Laboratory data

As measured, PNb9O25 (I-4, Z = 2) is found to have a cell volume V of 931.6 Å³.

As measured, H6C5S4 (C2/c, 120 atoms per cell, 293 K, diffraction) is found to have a cell volume V of 1642 Å³.

As measured, Cs2Sb3P3O13 (P-1, 42 atoms per cell, 302 K, diffraction) is found to have a cell volume V of 719.6 Å³.

Os (hcp, P63/mmc, 2 atoms per cell, 293 K) was studied experimentally, and its cell volume V equals 27.91 Å³.

UPd2Si2 (ThCr2Si2 type, I4/mmm, Z = 2) was studied experimentally, and its cell volume V equals 168.1 Å³.

Bi (R-3m, R-3m, hexagonal axes, 6 atoms per cell) was studied experimentally, and its cell volume V equals 212.5 Å³.

As measured, Zn(OH)2 (β (high pressure form), CdI2 type, P-3m1, 5 atoms per cell) is found to have a cell volume V of 41.65 Å³.

As measured, MgO (rock salt, Fm-3m, 8 atoms per cell, powder XRD) is found to have a cell volume V of 74.79 Å³.

C16H26FeSe2Si2 (P-1, 47 atoms per cell, 200 K, diffraction) was studied experimentally, and its cell volume V equals 505.9 Å³.

SrRu4Sb12 (filled skutterudite, Im-3, Z = 2) was studied experimentally, and its cell volume V equals 801.5 Å³.

PbMoO3 (Pm-3m, 5 atoms per cell, neutron powder diffraction at room temperature) was studied experimentally, and its cell volume V equals 63.93 Å³.

As measured, TaS2 (6R, R3m, hexagonal axes, Z = 6) is found to have a cell volume V of 345.3 Å³.

As measured, Ca3Co2O6 (K4CdCl6 type, R-3c, hexagonal axes, Z = 6) is found to have a cell volume V of 741.1 Å³.

ThRh2 (Ni2In type, P63/mmc, Z = 2) was studied experimentally, and its cell volume V equals 108.5 Å³.

CeS (Fm-3m, Z = 4) was studied experimentally, and its cell volume V equals 192.9 Å³.

FeTa2O6 (tetragonal, FeTa2O6 type, P42/mnm, 18 atoms per cell) was studied experimentally, and its cell volume V equals 205 Å³.